Calculated properties

Task: estimate the HSE result for LaCu2GeSi in #107.
Answer: atomic volume 17.7 Å^3/atom

Q: What does r2SCAN+rVV10 give for Y3GaTe2 in Immm?
A: The atomic volume is 28.0 Å^3/atom.

Q: What does r2SCAN+U give for Bi2ScCrO6 in #14?
A: The atomic volume is 12.3 Å^3/atom.

Task: estimate the HSE result for KN3H in #1.
Answer: atomic volume 17.6 Å^3/atom

Q: What does PET-OMat-S (machine-learned potential) give for CdPb2SnS4 in C2/m?
A: The atomic volume is 25.0 Å^3/atom.

Q: What does GGA-PBEsol give for IrRhCu2 in P4mm?
A: The atomic volume is 12.7 Å^3/atom.

Q: What does r2SCAN+rVV10 give for CsMnO2 in Fd-3m?
A: The atomic volume is 19.4 Å^3/atom.

Q: What does r2SCAN+U give for a random solid solution of Ti1.5V2.5O7 in #1?
A: The atomic volume is 10.4 Å^3/atom.

Task: estimate the rev-vdW-DF2 result for Al2STe2 in #12.
Answer: atomic volume 30.1 Å^3/atom

Q: What does GGA-PBEsol give for zinc-blende GaAs in F-43m?
A: The atomic volume is 22.6 Å^3/atom.
Measurements on it find a volume of 22.59 Å³/atom (diffraction).

Q: What does r2SCAN+U give for Ba16Mn8O25 in #3?
A: The atomic volume is 17.6 Å^3/atom.

Q: What does GGA-PBEsol give for ZrNbPd2Si4 in #6?
A: The atomic volume is 15.5 Å^3/atom.

Q: What does GGA-PBEsol give for Ga2NP in #160?
A: The atomic volume is 15.5 Å^3/atom.

Task: estimate the GGA-PBEsol result for OsGa3 in #136.
Answer: atomic volume 17.7 Å^3/atom

Task: estimate the HSE result for TaNiP in P63/mmc.
Answer: atomic volume 13.1 Å^3/atom

Q: What does SevenNet-l3i5 (machine-learned potential) give for Ba2Cu2NiO2Se2 in #139?
A: The atomic volume is 18.9 Å^3/atom.

Task: estimate the r²SCAN result for SrGeO2 in Cmcm.
Answer: atomic volume 21.3 Å^3/atom

Q: What does r²SCAN give for orthorhombic Ta3N5?
A: The atomic volume is 12.8 Å^3/atom.
Experimentally, it has a volume of 12.82 Å³/atom (diffraction).

Q: What does GGA-PBEsol give for IrCo3Si2 in #26?
A: The atomic volume is 11.2 Å^3/atom.

Task: estimate the r²SCAN result for Nb3N2 in #12.
Answer: atomic volume 12.4 Å^3/atom

Task: estimate the DFT-LDA result for BaMnRhP2 in #119.
Answer: atomic volume 18.2 Å^3/atom

Q: What does r²SCAN give for CsNi2S3 in #164?
A: The atomic volume is 23.0 Å^3/atom.

Q: What does r²SCAN give for Y2Ni5Si3 in Ibam?
A: The atomic volume is 14.6 Å^3/atom.

Q: What does r²SCAN give for LaIrCuGa2 in #129?
A: The atomic volume is 18.5 Å^3/atom.

Q: What does r²SCAN give for Ca4Ni in #221?
A: The atomic volume is 34.7 Å^3/atom.

Task: estimate the GGA-PBEsol result for Mg3InHf4Co6 in Pm.
Answer: atomic volume 15.8 Å^3/atom

Task: estimate the r²SCAN result for NiAm6Si2S14 in #143.
Answer: atomic volume 21.6 Å^3/atom

Task: estimate the r²SCAN result for In2GaAsSb2 in P3m1 (+0.75% biaxial strain in the (0001) plane).
Answer: atomic volume 31.2 Å^3/atom

Task: estimate the EAM (force field) result for Fe2Co2NiPt3 in #69.
Answer: atomic volume 12.3 Å^3/atom

Task: estimate the r²SCAN result for Er10Mn13C18 in #217.
Answer: atomic volume 12.4 Å^3/atom

Task: estimate the r2SCAN+rVV10 result for RbTl3Br8 in #12.
Answer: atomic volume 38.1 Å^3/atom

Q: What does GGA-PBEsol give for rutile SnO2 in P42/mnm (-2.4% biaxial strain in the (100) plane)?
A: The atomic volume is 12.0 Å^3/atom.
In the lab, unstrained SnO2 (P42/mnm) shows a volume of 11.92 Å³/atom (diffraction).